1. GaSb₃As₄ (#164): LDA mean density of states in a window of roughly ±0.2 eV centred on E_F 0.392 states/eV per atom
2. Lu₃YN₄ (#194): HSE06 calculated min. direct gap 2.04 eV, bandgap calculated with spin–orbit coupling (SOC) 1.55 eV
3. Ca₂NI (#194), ε_biax = +3% in the (101̄0) plane: LDA mean electronic dielectric constant ε_∞ 5.707, directionally averaged long-wavelength refractive index 2.389
4. Au₂Pd₃NiIn₂ (#38): MACE-MPA-0 (machine-learned potential) G_Hill 34.70 GPa, VRH Young's modulus 95.21 GPa, polycrystalline Poisson's ratio ν (Hill average) 0.372, polycrystalline longitudinal sound velocity 3.707 km s⁻¹, aggregate shear-wave velocity V_S 1.674 km s⁻¹, Debye temperature from elastic constants 219.5 K
5. PdCu₃(100)/ferroelectric orthorhombic HfO₂(100): r2SCAN+rVV10 (remark: this method failed a lab check: work of separation) work of separation per unit area 1.26 J/m²
6. Cu₂CdP₈ (#14), temperature: 300, bands: hse06, carriers: holes, doping: 19: perturbation theory (r2SCAN) ion-clamped dielectric constant passed to AMSET 13.1
7. amorphous Ge₀.₁₃Te₀.₁₄Se₀.₇₃: r2SCAN (remark: a learned potential made the glass) zero-frequency dielectric constant 11.587
8. Al₂SiSe (#122): PBEsol single-crystal elastic constant C13 47.82 GPa, single-crystal elastic constant C33 95.08 GPa, single-crystal elastic constant C44 39.61 GPa, polycrystalline Poisson's ratio ν (Hill average) 0.288, polycrystalline longitudinal sound velocity 6.043 km s⁻¹, aggregate shear-wave velocity V_S 3.300 km s⁻¹
9. Ba₂CuZn (#160): PET-OMat-S (machine-learned potential) K_0 8 GPa
10. AlSb (#136): r2SCAN+D3(BJ) volume per atom 30.5 A^3/atom [experiment: AlSb (F-43m): volume = 28.86 Å³/atom (diffraction)]
11. MgZnPt₂O₆ (#146): AM05 (remark: doubtful) mean electronic dielectric constant ε_∞ 9.912, directionally averaged long-wavelength refractive index 3.148
12. PbI₂/PtTe₂ van der Waals heterostructure: r2SCAN+rVV10 binding energy per unit area 10.7 meV/Å², interlayer distance 3.79 Å, interlayer dipole step -0.0657 eV
13. Y₃GaC₃ (#51): r2SCAN D(E_F) 0.30 per eV per atom
14. RhRuS₄ (#14): r2SCAN fractional change in magnetic moment per fractional change in volume 6.01, bulk modulus 153 GPa
15. Ca3(BO3)As (P63/mmc): r2SCAN with spin–orbit coupling valence-band spin-splitting energy 0.00 meV, valence-band spin-splitting constant 0.00 eV Å, conduction-band spin splitting 0.00 meV, spin-splitting coefficient α for conduction electrons 0.00 eV Å
16. Ni₅Cu₆Zn (#65): r2SCAN lightness (L*) 82, redness (a*) 1, b* 4, colour coordinate C* (CIELAB) 5